DFT results

When a neutral Sn-on-Ge antisite in SnGeO4 (Pnc2) (24-atom cell, from the pure elements) is calculated with PBEsol, the formation energy E_f is 0.12 eV.
When a neutral O vacancy in Hg2CrO5 (P-1) (O-rich) is calculated with r²SCAN+U, the formation energy E_f is 1.15 eV.
When a neutral aluminum-on-palladium antisite defect (Al_Pd) (next to 6 Al, 2 Pd and 4 Sc) in Sc2Pd3Al3 (P-4m2) (32-atom supercell, referenced to the pure elements) is calculated with PBEsol, the formation energy E_f is 0.26 eV.
When a neutral tellurium vacancy defect (Vac_Te) in WMoS3Te (P3m1) (24-atom supercell, referenced to the pure elements) is calculated with LDA (remark: doubtful: it includes the strain energy of another functional's geometry), the formation energy E_f is 1.81 eV.
When a neutral silicon-on-chromium antisite defect (Si_Cr) in FeSi-type CrSi (32-atom supercell, Si-rich conditions) is calculated with PBEsol, the formation energy E_f is 0.40 eV.
We ran PET-OMAD-S (machine-learned potential) on neutral interstitial hydrogen (H_i) in LaCu2Ge2 (I4/mmm) (25-atom supercell, referenced to the pure elements) and found that its formation energy E_f is 0.30 eV.
We ran PBE on a neutral tin-on-carbon antisite defect (Sn_C) (next to 4 Si) in ordered Sn0.2Si0.8C (I-4) (40-atom supercell, referenced to the pure elements) (remark: doubtful: it includes the strain energy of another functional's geometry) and found that its formation energy E_f is 7.34 eV.
When a neutral nickel vacancy defect (Vac_Ni) in CrB-type NiB (24-atom supercell, B-rich conditions) is calculated with PET-OMAD-S (machine-learned potential), the formation energy E_f is 1.40 eV.
We ran PET-OMat-S (machine-learned potential) on a neutral Ta vacancy in Ta4GeC3 (P-43m) (64-atom cell, from the pure elements) and found that its formation energy E_f is 3.03 eV.
When a neutral Cs vacancy (site 2 of 2) in Cs3P2Cl9 (P-3m1) (28-atom cell, from the pure elements) is calculated with r²SCAN+rVV10 (remark: doubtful: it includes the strain energy of another functional's geometry), the formation energy E_f is 4.96 eV.
When a neutral cadmium vacancy defect (Vac_Cd) (next to 1 S and 3 Te) in ordered CdS0.5Te0.5 (R3m) (28-atom supercell, referenced to the pure elements) is calculated with PET-OMat-S (machine-learned potential), the formation energy E_f is 2.16 eV.
We ran r²SCAN on a neutral N vacancy in CaCdN (P4/nmm) (N-rich) and found that its formation energy E_f is -0.71 eV.
When a neutral gallium interstitial (Ga_i) in ordered GaSb0.5As0.5 (Pmm2) (24-atom supercell, referenced to the pure elements) is calculated with r²SCAN (remark: doubtful: it includes the strain energy of another functional's geometry), the formation energy E_f is 1.89 eV.
We ran r²SCAN on a neutral cadmium vacancy defect (Vac_Cd) (site 1 of 6) in Cd3SSe2 (Cm) (36-atom supercell, referenced to the pure elements) and found that its formation energy E_f is 3.99 eV.
We ran LAK on a neutral beryllium-on-nickel antisite defect (Be_Ni) (12-fold site) in BeNi3Al2 (Cmmm) (24-atom supercell, referenced to the pure elements) (remark: doubtful: it includes the strain energy of another functional's geometry) and found that its formation energy E_f is 0.97 eV.
We ran SevenNet-l3i5 (machine-learned potential) on a neutral cobalt vacancy defect (Vac_Co) in shandite-type Co3Sn2S2 (28-atom supercell, referenced to the pure elements) and found that its formation energy E_f is 0.25 eV.
When a neutral tellurium interstitial (Te_i) in MnTe (P-3m1) (36-atom supercell, Mn-rich conditions) is calculated with MACE-MPA-0 (machine-learned potential), the formation energy E_f is 2.68 eV.
When a neutral oxygen vacancy defect (Vac_O) (next to 2 Al and 1 Ge) in Al4GeO8 (C2/m) (26-atom supercell, referenced to the pure elements) is calculated with r²SCAN (remark: doubtful), the formation energy E_f is 6.00 eV.
When a neutral Cr vacancy in Cr (Im-3m) (32-atom cell, from the pure elements) is calculated with TPSS (remark: doubtful: it includes the strain energy of another functional's geometry), the formation energy E_f is 3.26 eV. Experiment gives Cr (Im-3m) a vacancy formation energy of 2 eV (give or take 0.2, from 296 to 2,049 K, by positron annihilation).
When a neutral iridium-on-tungsten antisite defect (Ir_W) in IrWO5 (Amm2) (28-atom supercell, referenced to the pure elements) is calculated with PBEsol (remark: doubtful: it includes the strain energy of another functional's geometry), the formation energy E_f is 5.23 eV.
We ran PET-MAD-S 1.6 (machine-learned potential) on a neutral Te vacancy (6-fold site) in a sheet of SnSb2Te4 (28-atom cell, from the pure elements) and found that its formation energy E_f is 1.64 eV.
We ran PBEsol on a neutral selenium-on-platinum antisite defect (Se_Pt) in PtSeTe (P3m1) (27-atom supercell, referenced to the pure elements) (remark: doubtful: it relaxed to a cell whose proportions differ from the given one's by over 8%) and found that its formation energy E_f is 1.40 eV.
When a neutral molybdenum-on-tungsten antisite defect (Mo_W) (site 2 of 3) in W3MoS2Se6 (Pm) (24-atom supercell, referenced to the pure elements) is calculated with LDA (remark: doubtful: it includes the strain energy of another functional's geometry), the formation energy E_f is -0.35 eV.
We ran PBEsol on a neutral gallium vacancy defect (Vac_Ga) (site 3 of 3) in a sheet of GaTe (36-atom supercell, Te-rich conditions) and found that its formation energy E_f is 2.05 eV.
When a neutral selenium vacancy defect (Vac_Se) in ordered MgSe0.25Te0.75 (Cm) (32-atom supercell, referenced to the pure elements) is calculated with PBE, the formation energy E_f is 4.11 eV.
When a neutral silicon vacancy defect (Vac_Si) in stishovite (SiO2) (24-atom supercell, Si-rich conditions) is calculated with PBE (remark: doubtful: it includes the strain energy of another functional's geometry), the formation energy E_f is 13.53 eV.
We ran r²SCAN on a neutral silicon vacancy defect (Vac_Si) (site 1 of 2) in GeSi2N4 (Cc) (28-atom supercell, referenced to the pure elements) (remark: doubtful: it includes the strain energy of another functional's geometry) and found that its formation energy E_f is 10.22 eV.
When a neutral magnesium-on-calcium antisite defect (Mg_Ca) (6-fold site) in Ca2Mg4AsBi3 (P3m1) (30-atom supercell, referenced to the pure elements) is calculated with revTPSS (remark: doubtful: it includes the strain energy of another functional's geometry), the formation energy E_f is 1.75 eV.
When a neutral scandium-on-gallium antisite defect (Sc_Ga) (site 1 of 2) in Sc3InGa2N6 (Cm) (24-atom supercell, referenced to the pure elements) is calculated with r²SCAN+rVV10, the formation energy E_f is -4.01 eV.
When a neutral aluminum-on-phosphorus antisite defect (Al_P) in ordered AlAs0.25P0.75 (P-43m) (32-atom supercell, referenced to the pure elements) is calculated with PBEsol, the formation energy E_f is 4.21 eV.
When a neutral aluminum interstitial (Al_i) in ordered Ba0.5Ca0.5Al2 (Pmmm) (24-atom supercell, referenced to the pure elements) is calculated with PBEsol (remark: doubtful: it includes the strain energy of another functional's geometry), the formation energy E_f is -0.08 eV.
When a neutral Zn-on-In antisite (5-fold site) in CdZn2In2O6 (R3m) (44-atom cell, from the pure elements) is calculated with PET-OMat-S+D3(BJ) (machine-learned potential), the formation energy E_f is 0.83 eV.